Calculated properties

Task: estimate the r2SCAN result for Hf2VFeAl2 (space group Amm2).
Answer: calculated band gap E_g 0.00 eV

Task: estimate the HSE06 result for LaHgGa2Al4 (space group P4/mmm, tetragonal).
Answer: calculated band gap E_g 0.00 eV

Q: What does PBE give for geikielite (magnesium titanate)?
A: The calculated band gap E_g is 3.58 eV.
When it is measured, the band gap is 3.7 eV (geikielite).

Q: What does rSCAN give for HZO (HfZrO4) (space group Pm, monoclinic) (superlattice period 1 + 1)?
A: The calculated band gap E_g is 4.14 eV.

Q: What does HISS+SOC give for LaZrZn6 (space group P-6m2, hexagonal)?
A: The calculated band gap E_g is 0.00 eV.

Task: estimate the DD-RSH-CAM result for Gd2CN2O2 (space group P-3m1, trigonal) (ε_biax = -0.75% in the (0001) plane).
Answer: calculated band gap E_g 5.87 eV

Task: estimate the r2SCAN result for Pt3Au2 (space group R-3m, rhombohedral) (+4.5% shear, axes [11-20] and [0001]).
Answer: calculated band gap E_g 0.00 eV

Task: estimate the PBEsol result for a slab cut parallel to the (001) plane of NiGaO3 (~9 Å slab cut parallel to {0001} of the hexagonal parent structure, with Al occupying the outermost Ga sites).
Answer: calculated band gap E_g 0.21 eV

Q: What does HSE06 give for GaAlO3 (space group Pna21)?
A: The calculated band gap E_g is 5.29 eV.
Experiment gives GaAlO3 (alloy, R-3c) a band gap of 6.45 eV (film, XPS energy-loss onset).

Task: estimate the HSE06 result for InGaAl2SbAs3 (space group Cm).
Answer: calculated band gap E_g 0.00 eV

Task: estimate the HSE06 result for RbTl2UCl8 (space group P2/m).
Answer: calculated band gap E_g 1.96 eV

Task: estimate the r²SCAN+rVV10 result for RbSb3Se5 (space group P2_1/c, monoclinic).
Answer: calculated band gap E_g 1.44 eV

Q: What does GW (G0W0 from PBE) give for Ba2AuS2Br (space group R-3m, rhombohedral)?
A: The calculated band gap E_g is 3.76 eV.

Q: What does r2SCAN give for BeAl2SnN4 (space group Pmc21)?
A: The calculated band gap E_g is 2.99 eV.

Q: What does HSE06 give for Ba2PrPaO6 (space group P21/c) (remark: 4f levels left out)?
A: The calculated band gap E_g is 5.37 eV.

Task: estimate the r2SCAN result for SrSn2Te3 (space group C2/m, monoclinic).
Answer: calculated band gap E_g 0.83 eV

Task: estimate the HSE06 result for Li2CrUSe4 (space group P2/m, monoclinic).
Answer: calculated band gap E_g 0.36 eV

Task: estimate the HSE06 result for Rb4La3CeSe8 (space group R-3m, rhombohedral).
Answer: calculated band gap E_g 2.98 eV

Task: estimate the HSE06 result for PdCr3Te8 (space group R-3m, rhombohedral).
Answer: calculated band gap E_g 0.00 eV

Q: What does HSE06+D3 give for europium titanate (EuTiO3) (space group Pm-3m, cubic)?
A: The calculated band gap E_g is 0.60 eV.

Task: estimate the r2SCAN result for Ta3Nb5 (space group P4/mmm).
Answer: calculated band gap E_g 0.00 eV

Task: estimate the DD-RSH-CAM result for Ni2FeTaO6 (space group R3, rhombohedral).
Answer: calculated band gap E_g 4.93 eV

Task: estimate the r²SCAN+rVV10 result for AgTaSb2Te6 (space group P2_1/m, monoclinic).
Answer: calculated band gap E_g 0.00 eV

Q: What does r2SCAN give for Tl2Ni3S4 (space group Fmmm, orthorhombic)?
A: The calculated band gap E_g is 0.59 eV.

Q: What does HSE12s+SOC give for a (010)-oriented surface of LaCoC (space group P2_1/c, monoclinic) (d_slab = 6.2 Å)?
A: The calculated band gap E_g is 0.16 eV.

Q: What does HSE06 give for Ca5GeSi2 (space group I4/mcm)?
A: The calculated band gap E_g is 0.00 eV.

Q: What does DD-RSH-CAM give for CsLiZnTe2 (space group I-4m2, tetragonal)?
A: The calculated band gap E_g is 2.96 eV.

Q: What does r2SCAN give for Sr2Pd3Sn5 (space group Ibam, orthorhombic)?
A: The calculated band gap E_g is 0.00 eV.

Q: What does TASK give for ScGaO3 (space group R-3, rhombohedral)?
A: The calculated band gap E_g is 5.66 eV.

Task: estimate the DD-RSH-CAM result for cubic perovskite CsMgCl3 (space group Pm-3m).
Answer: calculated band gap E_g 7.28 eV
Measurements on CsMgCl3 (P63/mmc) find a band gap of 8.5 eV.

Task: estimate the M08-HX result for Cd2HgS3 (space group Cmc2_1, orthorhombic).
Answer: calculated band gap E_g 3.81 eV

Q: What does r²SCAN+rVV10 give for Cs2Au2Se3 (space group C2/c)?
A: The calculated band gap E_g is 1.60 eV.